First-principles data

We ran MACE-MPA-0 (machine-learned potential) on SrCd intermetallic (Pm-3m) and found that its GH is 16.06 GPa, its isotropic Young's modulus in the Voigt–Reuss–Hill (VRH) scheme is 39.30 GPa, its c11 is 39.20 GPa, its c12 is 15.98 GPa, its c44 is 19.96 GPa and its Poisson's ratio (Hill) is 0.224. We ran PET-OMAD-S (machine-learned potential) on B2 YCu and found that its GH is 33.67 GPa, its isotropic Young's modulus in the Voigt–Reuss–Hill (VRH) scheme is 87.45 GPa, its c11 is 111.9 GPa, its c12 is 52.62 GPa, its c44 is 36.68 GPa and its ω_max(Γ) of the simulation cell is 167.6 cm^-1. Experimentally, YCu (Pm-3m) has a C11 of 113.4 GPa (300 K, experiment quoted from Morris et al. 2004), a C12 of 47.7 GPa and a C44 of 31.9 GPa. When the lithium beryllium phosphide LiBeP (P4/nmm) is calculated with PET-OMAD-S (machine-learned potential), the GH is 45.64 GPa, the isotropic Young's modulus in the Voigt–Reuss–Hill (VRH) scheme is 108.7 GPa, the c11 is 158.6 GPa, the c12 is 12.47 GPa, the c13 is 17.53 GPa and the c33 is 119.3 GPa. We ran DFT (PBEsol) on rock-salt strontium telluride (Fm-3m) and found that its GH is 21.93 GPa, its isotropic Young's modulus in the Voigt–Reuss–Hill (VRH) scheme is 54.63 GPa, its c11 is 86.64 GPa, its c12 is 10.35 GPa and its c44 is 14.87 GPa. When ordered Mg₀.₅Zn₀.₅Cl₂ (P-4m2) is calculated with PET-MAD-S 1.6+D3(BJ) (machine-learned potential), the GH is 8.75 GPa, the isotropic Young's modulus in the Voigt–Reuss–Hill (VRH) scheme is 22.81 GPa, the c11 is 53.70 GPa, the c12 is 6.01 GPa, the c13 is 15.18 GPa and the c33 is 16.83 GPa. When Nb₃Ru₂Al intermetallic (P4/mmm) is calculated with PET-OMat-S (machine-learned potential), the GH is 66.11 GPa, the isotropic Young's modulus in the Voigt–Reuss–Hill (VRH) scheme is 176.0 GPa, the c11 is 290.0 GPa, the c12 is 90.28 GPa, the c13 is 148.1 GPa and the c33 is 213.3 GPa. When the copper indium gallium oxide Cu₃In₂GaO₆ (C2/m) is calculated with DFT (PBEsol), the GH is 44.09 GPa, the isotropic Young's modulus in the Voigt–Reuss–Hill (VRH) scheme is 120.0 GPa, the ω_max(Γ) of the simulation cell is 672.7 cm^-1, the ΔE_mix vs. R-3m CuGaO₂ and R-3m CuInO₂ is 13.31 meV per atom, the Poisson's ratio (Hill) is 0.361 and the polycrystalline longitudinal sound velocity is 5.643 km s⁻¹. We ran DFT (PBEsol) on rock-salt rubidium fluoride and found that its GH is 14.44 GPa, its isotropic Young's modulus in the Voigt–Reuss–Hill (VRH) scheme is 37.13 GPa, its c11 is 59.55 GPa, its c12 is 13.56 GPa and its c44 is 10.48 GPa. As measured, it has a shear modulus of 12.7 GPa, a Young's modulus of 33.35 GPa (NaCl structure, polycrystal, 298 K, Voigt-Reuss-Hill average of single-crystal constants, from single-crystal elastic constants), a C11 of 55.25 GPa (NaCl structure, single crystal, 298 K, adiabatic, ultrasonic), a C12 of 14 GPa (NaCl type, single crystal, 298 K) and a C44 of 9.1 GPa (rock salt, single crystal). When SrAlGeH (P3m1) is calculated with PET-OMAD-S (machine-learned potential), the GH is 37.56 GPa, the isotropic Young's modulus in the Voigt–Reuss–Hill (VRH) scheme is 90.26 GPa, the c11 is 130.9 GPa, the c12 is 41.15 GPa, the c13 is 22.84 GPa and the c33 is 59.07 GPa. When In3AlO6 (R3) is calculated with SevenNet-0 (machine-learned potential), the GH is 64.16 GPa, the isotropic Young's modulus in the Voigt–Reuss–Hill (VRH) scheme is 169.8 GPa, the c11 is 278.1 GPa, the c12 is 141.5 GPa, the c13 is 103.7 GPa and the c33 is 212.4 GPa. We ran EAM (force field) on TiMo₃ intermetallic (Cmmm) and found that its GH is 94.23 GPa, its isotropic Young's modulus in the Voigt–Reuss–Hill (VRH) scheme is 245.8 GPa, its Poisson's ratio (Hill) is 0.304, its polycrystalline longitudinal sound velocity is 6.207 km s⁻¹, its polycrystalline transverse sound velocity is 3.293 km s⁻¹ and its Debye temperature ΘD from the average sound velocity is 434.5 K. We ran PET-OMAD-S (machine-learned potential) on HgTe (F-43m) and found that its GH is 8.70 GPa, its isotropic Young's modulus in the Voigt–Reuss–Hill (VRH) scheme is 24.23 GPa, its c11 is 42.45 GPa, its c12 is 34.89 GPa, its c44 is 15.05 GPa and its Poisson's ratio (Hill) is 0.392. Experimentally, it has a shear modulus of 14.7 GPa, a Young's modulus of 39.4 GPa (290 K, Hill average from single-crystal stiffnesses), a C11 of 53.61 GPa (single crystal, 298 K), a C12 of 38.1 GPa (zincblende, 290 K), a C44 of 21.1 GPa (single crystal) and a Poisson's ratio of 0.344 (isotropic average of measured elastic constants). When bismuth-I (at 2 gigapascals) is calculated with PET-OMAD-S (machine-learned potential), the GH is 15.75 GPa, the isotropic Young's modulus in the Voigt–Reuss–Hill (VRH) scheme is 42.31 GPa, the c11 is 73.86 GPa, the c12 is 31.79 GPa, the c13 is 37.20 GPa and the c33 is 50.72 GPa. Measurements on Bi (R-3m) at ambient pressure find a shear modulus of 12 GPa (static), a Young's modulus of 31.87 GPa (cast, specific gravity 9.78), a C11 of 63.5 GPa (single crystal, 300 K) and a C13 of 24.5 GPa (single crystal, 300 K). Measurements on Bi (trigonal, R-3m) at ambient pressure find a C12 of 24.7 GPa (single crystal, 293 K, ultrasonic). Measurements on Bi (α-As type, R-3m) at ambient pressure find a C33 of 37.9 GPa. We ran DFT (PBEsol) on the yttrium lutetium platinum antimonide YLu₃Pt₄Sb₄ (P-43m) and found that its GH is 53.95 GPa, its isotropic Young's modulus in the Voigt–Reuss–Hill (VRH) scheme is 139.7 GPa, its ω_max(Γ) of the simulation cell is 203.0 cm^-1, its ΔE_mix vs. F-43m YPtSb and F-43m LuPtSb is 0.706 meV per atom, its Poisson's ratio (Hill) is 0.295 and its polycrystalline longitudinal sound velocity is 4.012 km s⁻¹. When ordered RbBr₀.₂₅Cl₀.₇₅ (Pm-3m) is calculated with PET-OMAD-S (machine-learned potential), the GH is 8.01 GPa, the isotropic Young's modulus in the Voigt–Reuss–Hill (VRH) scheme is 20.48 GPa, the ω_max(Γ) of the simulation cell is 111.4 cm^-1, the ΔE_mix vs. Fm-3m RbCl and Fm-3m RbBr is 6.450 meV per atom, the Poisson's ratio (Hill) is 0.278 and the polycrystalline longitudinal sound velocity is 2.941 km s⁻¹. When the titanium tantalum nitride TiTaN₂ (P-6m2) is calculated with PET-OMat-S (machine-learned potential), the GH is 148.2 GPa, the isotropic Young's modulus in the Voigt–Reuss–Hill (VRH) scheme is 381.6 GPa, the c11 is 561.5 GPa, the c12 is 195.1 GPa, the c13 is 152.4 GPa and the c33 is 570.4 GPa.